{"compound": "MnPd5Zn4", "space_group": "P4/mmm, No. 123", "method": "r2SCAN", "formation energy relative to the convex hull [meV per atom]": 2, "E_coh per atom [eV per atom]": 3.54, "DOS at the Fermi level [per eV per atom]": 0.23, "unenhanced Sommerfeld coefficient γ [mJ/(mol K²)]": 5.4, "D_calc [g cm⁻³]": 9.99}
{"compound": "CaNiGa3", "space_group": "Cmcm, No. 63", "method": "r2SCAN", "formation energy relative to the convex hull [meV per atom]": 33, "E_coh per atom [eV per atom]": 3.55, "DOS at the Fermi level [per eV per atom]": 0.28, "unenhanced Sommerfeld coefficient γ [mJ/(mol K²)]": 3.30, "D_calc [g cm⁻³]": 5.79}
{"compound": "tetragonal dichromium boride (Cr2B)", "method": "r2SCAN", "formation energy relative to the convex hull [meV per atom]": 66, "E_coh per atom [eV per atom]": 4.61, "DOS at the Fermi level [per eV per atom]": 0.71, "unenhanced Sommerfeld coefficient γ [mJ/(mol K²)]": 5.01, "D_calc [g cm⁻³]": 6.88, "lab value": "density 6.53 g/cm³ (CuAl2 type, theoretical (X-ray) density); Cr2B (Fddd): Sommerfeld coefficient 11.1 mJ/(mol K²) (from 2 to 10 K, from the heat capacity, on a polycrystal)"}
{"compound": "Pd2CuAl", "space_group": "P4/mmm, No. 123", "method": "r2SCAN", "formation energy relative to the convex hull [meV per atom]": 28, "E_coh per atom [eV per atom]": 4.53, "DOS at the Fermi level [per eV per atom]": 0.29, "unenhanced Sommerfeld coefficient γ [mJ/(mol K²)]": 2.68, "D_calc [g cm⁻³]": 9.27}
{"compound": "LaPtAgAl2", "space_group": "P4/nmm", "method": "r2SCAN", "formation energy relative to the convex hull [meV per atom]": 3, "E_coh per atom [eV per atom]": 4.77, "DOS at the Fermi level [per eV per atom]": 0.61, "unenhanced Sommerfeld coefficient γ [mJ/(mol K²)]": 7.25, "D_calc [g cm⁻³]": 8.06, "formation energy per atom including spin-orbit coupling [eV per atom]": -0.830}
{"compound": "V5Mo5Si6", "space_group": "Amm2, No. 38", "method": "r2SCAN", "formation energy relative to the convex hull [meV per atom]": 0.0, "E_coh per atom [eV per atom]": 5.50, "DOS at the Fermi level [per eV per atom]": 0.71, "unenhanced Sommerfeld coefficient γ [mJ/(mol K²)]": 26.7, "D_calc [g cm⁻³]": 6.94}
{"compound": "BaPd2Ge3", "space_group": "Cmcm, No. 63", "method": "r2SCAN", "formation energy relative to the convex hull [meV per atom]": 91, "E_coh per atom [eV per atom]": 4.17, "DOS at the Fermi level [per eV per atom]": 0.55, "unenhanced Sommerfeld coefficient γ [mJ/(mol K²)]": 7.74, "D_calc [g cm⁻³]": 7.20}
{"compound": "La2Pt4Sn3As", "space_group": "P-4m2", "method": "r2SCAN", "formation energy relative to the convex hull [meV per atom]": 109, "E_coh per atom [eV per atom]": 5.27, "DOS at the Fermi level [per eV per atom]": 0.62, "unenhanced Sommerfeld coefficient γ [mJ/(mol K²)]": 14.5, "D_calc [g cm⁻³]": 11.14, "formation energy per atom including spin-orbit coupling [eV per atom]": -0.926}
{"compound": "Ta2Nb5Al", "space_group": "I4/mmm, No. 139", "method": "r2SCAN", "formation energy relative to the convex hull [meV per atom]": 79, "E_coh per atom [eV per atom]": 6.51, "DOS at the Fermi level [per eV per atom]": 1.18, "unenhanced Sommerfeld coefficient γ [mJ/(mol K²)]": 22.24, "D_calc [g cm⁻³]": 9.93, "formation energy per atom including spin-orbit coupling [eV per atom]": -0.059}
{"compound": "ScNiGaN", "space_group": "P4/nmm", "method": "r2SCAN", "formation energy relative to the convex hull [meV per atom]": 364, "E_coh per atom [eV per atom]": 5.00, "DOS at the Fermi level [per eV per atom]": 0.35, "unenhanced Sommerfeld coefficient γ [mJ/(mol K²)]": 3.28, "D_calc [g cm⁻³]": 6.02}
{"compound": "Pt3GeSi2", "space_group": "P21/m, No. 11", "method": "r2SCAN", "formation energy relative to the convex hull [meV per atom]": 84, "E_coh per atom [eV per atom]": 5.58, "DOS at the Fermi level [per eV per atom]": 0.26, "unenhanced Sommerfeld coefficient γ [mJ/(mol K²)]": 3.72, "D_calc [g cm⁻³]": 12.78, "formation energy per atom including spin-orbit coupling [eV per atom]": -0.513}
{"compound": "DyHg2", "space_group": "P6/mmm, No. 191", "method": "r2SCAN", "formation energy relative to the convex hull [meV per atom]": 13, "DOS at the Fermi level [per eV per atom]": 0.51, "unenhanced Sommerfeld coefficient γ [mJ/(mol K²)]": 3.63, "D_calc [g cm⁻³]": 13.24, "net non-4f magnetic moment [μB per formula unit]": 0.21, "formation energy per atom including spin-orbit coupling [eV per atom]": -0.523}